DFT results

MgO6Pt3 (Cmmm, orthorhombic), holes / HSE06+SOC / Seebeck coefficient at 300 K (doping 1e+18 per cm³) 681 μV/K / Seebeck coefficient at 300 K (doping 1e+19 per cm³) 482 μV/K / Seebeck coefficient at 300 K (doping 1e+20 per cm³) 282 μV/K / Seebeck coefficient at 300 K (doping 1e+21 per cm³) 67 μV/K
AlGa2InSb4 (Amm2, orthorhombic) / PBEsol / lowest optical phonon at the zone centre (negative if imaginary) 32.53 cm⁻¹ / mean lattice thermal conductivity at 300 K 12.91 W/(m K) / mean lattice thermal conductivity at 300 K with a single isotope of each element 13.04 W/(m K)
AsTe (Fm-3m), Te 3d5/2 core level / HSE06 / binding energy from the Fermi level 570.10 eV
CuMnV4O12 (C2) / r2SCAN+U / bulk over shear modulus 2.13 / longitudinal sound speed 5.42 km/s / transverse sound speed 2.91 km/s / mean sound speed 3.25 km/s / Debye temperature 407 K / minimum lattice thermal conductivity 1.1 W/(m K)
Cd2MgS5Zn2(010) surface (Cm, monoclinic), 3.9 Å thick / r2SCAN+D4 / surface energy 0.53 J/m2
F7PSn (P1, triclinic), fluorine vacancy (V_F), Wyckoff position 1a (0.54, 0.92, 0.87) / r2SCAN+rVV10 with HSE06 band edges (remark: further charges may be stable) / zero phonon line (hole capture at charge -1) 3.93 eV / relaxation energy (hole capture at charge -1) 1.74 eV / mean phonon energy (hole capture at charge -1) 27 meV / lower bound on the Huang Rhys factor (hole capture at charge -1) 64.6 / classical barrier to nonradiative capture (hole capture at charge -1) 0.69 eV / emission peak if radiative (hole capture at charge -1) 2.20 eV
MgTe2Zn (Pmn21, orthorhombic) / r2SCAN+rVV10 / electron mass (along a) 0.15 m_e / electron mass (along b) 0.26 m_e / electron mass (along c) 0.34 m_e
Si0.93Ca0.07O1.45N0.32 glass / r2SCAN+rVV10 (remark: a learned potential made the glass) / electronic dielectric constant 2.50 / static dielectric constant 5.19
Cd2Cs2SnTe4 (C2/m, monoclinic), 119Sn Mössbauer spectrum / r2SCAN+rVV10 / isomer shift against CaSnO3 or SnO2 (Sn) 3.80 mm/s / quadrupole splitting (Sn) -0.87 mm/s / field gradient Vzz (Sn) 10.5 ×10²¹ V/m² / field gradient's asymmetry (Sn) 0.02
CuF6Os (P-31c, trigonal) / r2SCAN / cohesive energy with spin-orbit coupling 3.99 eV/atom
RuTi2 (P-3m1, trigonal) / r2SCAN / volume 15.2 Å³/atom
BaIr4S8 (C2/m, monoclinic) / r2SCAN / electrons per atom (filled shells, Ba 5p) 6.0 / band centre from the valence band top (filled shells, Ba 5p) -13.34 eV / electrons per atom (filled shells, Ir 5d) 7.5 / band centre from the valence band top (filled shells, Ir 5d) -2.96 eV / electrons per atom (filled shells, S 3p) 4.5 / band centre from the valence band top (filled shells, S 3p) -3.98 eV
As2Mg (I4122, tetragonal) / PBEsol / lowest optical phonon at the zone centre (negative if imaginary) 72.96 cm⁻¹
OSeZr (P213, cubic) / HSE06 / calculated band gap 2.93 eV
Au4InP10 (R3m, rhombohedral) / r2SCAN / states at Fermi level with spin-orbit coupling 0.28 per eV per atom
As2BiSe3Y6 (C2/m, monoclinic) / r2SCAN+rVV10 (remark: metallic, and in good metals electrons carry most of the heat) / bulk over shear modulus 1.59 / longitudinal sound speed 4.81 km/s / transverse sound speed 2.81 km/s / mean sound speed 3.12 km/s / Debye temperature 317 K / minimum lattice thermal conductivity 0.68 W/(m K)
Pt2Ru4TaW (C2/m, monoclinic) / rVV10 / formation energy -0.25 eV/atom
Sr4SbAsO (I4mm), interstitial H / r2SCAN+rVV10 with HSE06 band edges / transition level above valence band (+1/-1) 0.80 eV / transition level below conduction band (+1/-1) 0.94 eV
NiRuW2 (P4/mmm, tetragonal) / r2SCAN / elastic constant (C11) 397 GPa / elastic constant (C12) 307 GPa / elastic constant (C13) 218 GPa / elastic constant (C33) 468 GPa / elastic constant (C44) 178 GPa / elastic constant (C66) 239 GPa
palmierite-type Ba3V2O8(01-12) on a tetragonal CuInSe2(110) substrate, fit 2 / r2SCAN+rVV10 / work of separation 0.787 J/m² / shortest distance across 2.04 Å / interface dipole -1.79 eV
InS3Sb (P21/m, monoclinic) / r2SCAN+rVV10 / lattice thermal conductivity in its best direction at 300 K by the Boltzmann equation in r2SCAN 1.67 W/(m K)
Au6InY (C2/m, monoclinic) / r2SCAN / width of hyperbolic range 0.00 eV / mean interband ε2 from 800 to 2500 nm 51
beta-Ga2Se3 (Cc), on the r2SCAN structure / HSE06 with spin-orbit coupling / calculated least direct gap 2.05 eV; vs observed: band gap = 1.98 eV (β, 300 K, electrical)
CrPt3 (P63/mmc, hexagonal), AFM ↑↓↑↓ / PBEsol / largest spin moment on one atom 2.458 μB / density of states within about 0.4 eV of the Fermi level 1.289 states/eV per atom; vs observed: CrPt3 (Pm-3m): ordered moment = 2.88 μB (for Cr, polarized neutron diffraction)
Cd4Pb2SSe5 (P3m1) / PBEsol+D3(BJ) (remark: doubtful: it includes the strain energy of another functional's geometry) / formation energy -0.39 eV/atom
MoNb3Ta (Cm, monoclinic) / r2SCAN / states at Fermi level with spin-orbit coupling 1.08 per eV per atom
BaIn2Mg3 (P63/mmc, hexagonal) / r2SCAN / colour CIELAB (L*) 82 / colour CIELAB (a*) 2 / colour CIELAB (b*) 4 / colour CIELAB (C*) 4
orthorhombic Cl2Zn / r2SCAN+rVV10 / electrons per atom (filled shells, Zn 3d) 10 / band centre from the valence band top (filled shells, Zn 3d) -4.97 eV / electrons per atom (filled shells, Cl 3p) 5.6 / band centre from the valence band top (filled shells, Cl 3p) -1.61 eV
CaGeHIn (P3m1, trigonal) / rSCAN / volume 20.2 Å³/atom
Br2GdLaO2 (P4mm, tetragonal) / r2SCAN+rVV10 / electrons per atom (filled shells, Gd 4f) 7.1 / band centre from the valence band top (filled shells, Gd 4f) -2.80 eV / electrons per atom (filled shells, O 2p) 4.8 / band centre from the valence band top (filled shells, O 2p) -1.68 eV / electrons per atom (filled shells, Br 4p) 5.4 / band centre from the valence band top (filled shells, Br 4p) -1.49 eV
Br5Rb6 (C2/m, monoclinic) / r2SCAN+rVV10 / net magnetic moment 0.09 μB/atom
Mg5Pt6Ga (Immm) / r2SCAN / mean Bader basin volume (Mg) 5.1 Å³ / mean Bader basin volume (Pt) 24.4 Å³ / mean Bader basin volume (Ga) 11.5 Å³